Lu5As2O10Cl (space group C2/m) / r²SCAN shifted to the HSE06 gap / direct absorption edge (α = 1 μm⁻¹) 4.23 eV / computed optical absorption onset relative to Eg 0.14 eV / direct absorption edge (α = 10 μm⁻¹) 4.34 eV / direct-transition absorption coefficient α(589 nm) 0.00 per μm / maximum theoretical PV efficiency for a 0.5-micrometer-thick absorber (direct absorption only) 0.0 %
Sr3BiO6 (space group R-3) / r2SCAN meta-GGA / shear modulus 25.6 GPa / Young modulus 69.7 GPa / Poisson ratio (ν) 0.36 / crystal density 5.40 g/cm3 / K 83.8 GPa / AU 0.10
SrMg3Zn12Te16 (space group I-4m2), (100) surface / r2SCAN meta-GGA / surface energy per unit area 0.29 J/m2
Rb2MoOCl5 (space group I4mm), +2% biaxial strain in the (110) plane / DFT-LDA / net magnetic moment μ 0.11 μ_B/atom
Cu2Ga2Se3S (space group C2) / HSE06 hybrid DFT / wavenumber of the lowest-lying optical phonon at the Brillouin zone centre (negative if imaginary) 66.02 cm-1
SrNb2O3(PO4)2 (space group R-3m) / r2SCAN meta-GGA / magnitude of CQ(Nb) 28.1 MHz / highest-frequency Nb NQR line 4.69 MHz / phosphorus electric field gradient (Vzz) -4.05 ×10²¹ V/m² / ηQ(P) 0.00
MgZnPtO4 (space group Imma) / r2SCAN meta-GGA / square root of the a-axis mean-square displacement of Pt at 298 K 0.055 Å / root mean square displacement (RMSD) of Pt along the crystallographic b axis at 298 K 0.046 Å / 298 K rms displacement ⟨u_c²⟩^(1/2) of platinum atoms 0.053 Å / square root of the a-axis mean-square displacement of O at 298 K 0.072 Å / root mean square displacement (RMSD) of O along the crystallographic b axis at 298 K 0.066 Å / 298 K rms displacement ⟨u_c²⟩^(1/2) of oxygen atoms 0.071 Å
Tl3CrBr6 (space group P21/c) / r²SCAN+U+rVV10 shifted to the HSE06 gap / long-wavelength refractive index 2.24 / optical permittivity ε_opt 5.00 / real refractive index (589 nm) 2.47 / double refraction at long wavelengths 0.083 / birefringence at a wavelength of 589 nm 0.190 / direct absorption edge (α = 1 μm⁻¹) 2.29 eV
Cs2OsO2F4 (space group C2/m), -2.4% uniaxial strain along [001] / SevenNet-l3i5 (machine-learned potential) / strain energy per atom 0.621 meV atom⁻¹ / longitudinal stress in uniaxial tension (+) or compression (−) -0.426 GPa
zinc-blende boron phosphide, -1.2% biaxial strain in the (111) plane / GW (G₀W₀@PBE) / computed lowest direct bandgap 4.090 eV; vs measured: BP (F-43m): smallest direct gap 4.25 eV (film, photo- and electroreflectance)
Sr2HoRuO6 (space group P2_1/c) / r2SCAN meta-GGA / electron band mass 0.99 m₀
C7H8N2O3S (space group P-1) / r²SCAN+rVV10 shifted to the HSE06 gap / direct absorption edge (α = 1 μm⁻¹) 4.56 eV / computed optical absorption onset relative to Eg 0.04 eV / direct absorption edge (α = 10 μm⁻¹) 4.96 eV / direct-transition absorption coefficient α(589 nm) 0.00 per μm / maximum theoretical PV efficiency for a 0.5-micrometer-thick absorber (direct absorption only) 0.0 %
Co3RuNi4Si4 (space group Cm) / r2SCAN meta-GGA / net magnetic moment μ 0.34 μ_B/atom
(112) Ta3W surface (space group P4/mmm) / r2SCAN meta-GGA / E_vac − EF 4.34 eV
Zn4O3Se (space group I-42m) / a model fitted to full electron-phonon transport (PBEsol, on bands fitted to HSE06's) / maximum n-type power factor (direction-averaged, from a model fitted to full matrix elements) 5.8 μW/(cm K²)
Y5Pd2Bi (space group I4/mcm) / r2SCAN meta-GGA / electron velocity at the Fermi level 2.23 10⁵ m/s